Calculated properties

DFT-PBEsol predicts that Heusler ScCu2In has a minimum optical phonon frequency ω_min at the Γ point (imaginary modes negative) of 123.5 cm^-1, a linear CTE α_avg (300 K) of 14.81 ppm/°C, a thermodynamic Grüneisen parameter γ_th at 300 K of 1.947, a C_p at 300 K of 98.68 J/(mol K) and an absolute entropy at 298.15 K of 146.32 J/(mol K).
PET-OMAD-S (machine-learned potential) gives OsB (P-6m2) a minimum optical phonon frequency ω_min at the Γ point (imaginary modes negative) of 593.2 cm^-1, a linear CTE α_avg (300 K) of 4.167 ppm/°C, a linear thermal expansion coefficient perpendicular to the c axis at 300 K of 3.514 ppm/°C, a linear thermal expansivity along c at 300 K of 5.472 ppm/°C, a thermodynamic Grüneisen parameter γ_th at 300 K of 1.454 and a C_p at 300 K of 36.74 J/(mol K).
PET-OMAD-S (machine-learned potential) predicts that GaBNP (Pmc2_1) has a minimum optical phonon frequency ω_min at the Γ point (imaginary modes negative) of 123.8 cm^-1, a linear CTE α_avg (300 K) of 4.649 ppm/°C, a thermodynamic Grüneisen parameter γ_th at 300 K of 0.924, a C_p at 300 K of 68.36 J/(mol K) and an absolute entropy at 298.15 K of 59.12 J/(mol K).
Measurements on GeP (C2/m) find a heat capacity of 44.36 J/(mol K) (298.15 K, low-temperature calorimetry). DFT-r2SCAN predicts that tetragonal GeP (I4mm) has a minimum optical phonon frequency ω_min at the Γ point (imaginary modes negative) of 213.2 cm^-1, a linear CTE α_avg (300 K) of 12.02 ppm/°C, a linear thermal expansion coefficient perpendicular to the c axis at 300 K of 15.19 ppm/°C, a linear thermal expansivity along c at 300 K of 5.672 ppm/°C, a thermodynamic Grüneisen parameter γ_th at 300 K of 1.412 and a C_p at 300 K of 46.58 J/(mol K).
DFT-PBEsol predicts that CuAuSn (F-43m) has a minimum optical phonon frequency ω_min at the Γ point (imaginary modes negative) of 104.8 cm^-1, a linear CTE α_avg (300 K) of 16.22 ppm/°C, a thermodynamic Grüneisen parameter γ_th at 300 K of 2.351, a C_p at 300 K of 75.78 J/(mol K) and an absolute entropy at 298.15 K of 134.10 J/(mol K).
PET-OMAD-S (machine-learned potential) predicts that IrCuAl2 (P4/mmm) has a minimum optical phonon frequency ω_min at the Γ point (imaginary modes negative) of 122.4 cm^-1, a linear CTE α_avg (300 K) of 12.81 ppm/°C, a thermodynamic Grüneisen parameter γ_th at 300 K of 2.269, a C_p at 300 K of 92.76 J/(mol K) and an absolute entropy at 298.15 K of 116.76 J/(mol K).
DFT-PBEsol predicts that CuAlSTe (I2_12_12_1) has a minimum optical phonon frequency ω_min at the Γ point (imaginary modes negative) of 53.42 cm^-1, a linear CTE α_avg (300 K) of 6.848 ppm/°C, a thermodynamic Grüneisen parameter γ_th at 300 K of 0.846, a C_p at 300 K of 91.36 J/(mol K) and an absolute entropy at 298.15 K of 131.68 J/(mol K).
DFT-PBEsol predicts that Hf4CN3 (Pmmm) has a minimum optical phonon frequency ω_min at the Γ point (imaginary modes negative) of 112.0 cm^-1, a linear CTE α_avg (300 K) of 5.817 ppm/°C, a thermodynamic Grüneisen parameter γ_th at 300 K of 1.753, a C_p at 300 K of 157.76 J/(mol K) and an absolute entropy at 298.15 K of 169.76 J/(mol K).
DFT-PBEsol predicts that MgZrAuAg (F-43m) has a minimum optical phonon frequency ω_min at the Γ point (imaginary modes negative) of 84.53 cm^-1, a linear CTE α_avg (300 K) of 11.77 ppm/°C, a thermodynamic Grüneisen parameter γ_th at 300 K of 1.903, a C_p at 300 K of 98.52 J/(mol K) and an absolute entropy at 298.15 K of 161.08 J/(mol K).
DFT-PBEsol predicts that half-Heusler NbIrSn has a minimum optical phonon frequency ω_min at the Γ point (imaginary modes negative) of 190.6 cm^-1, a linear CTE α_avg (300 K) of 5.788 ppm/°C, a thermodynamic Grüneisen parameter γ_th at 300 K of 1.653, a C_p at 300 K of 71.19 J/(mol K) and an absolute entropy at 298.15 K of 98.13 J/(mol K).
PET-OMAD-S (machine-learned potential) gives Cu3NbS2Te2 (Cmm2) a minimum optical phonon frequency ω_min at the Γ point (imaginary modes negative) of 67.33 cm^-1, a linear CTE α_avg (300 K) of 10.47 ppm/°C, a thermodynamic Grüneisen parameter γ_th at 300 K of 0.704, a C_p at 300 K of 186.64 J/(mol K) and an absolute entropy at 298.15 K of 276.24 J/(mol K).
DFT-PBEsol predicts that PtSi2 (Pnnm) has a minimum optical phonon frequency ω_min at the Γ point (imaginary modes negative) of 82.64 cm^-1, a linear CTE α_avg (300 K) of 6.826 ppm/°C, a thermodynamic Grüneisen parameter γ_th at 300 K of 1.402, a C_p at 300 K of 67.23 J/(mol K) and an absolute entropy at 298.15 K of 81.09 J/(mol K).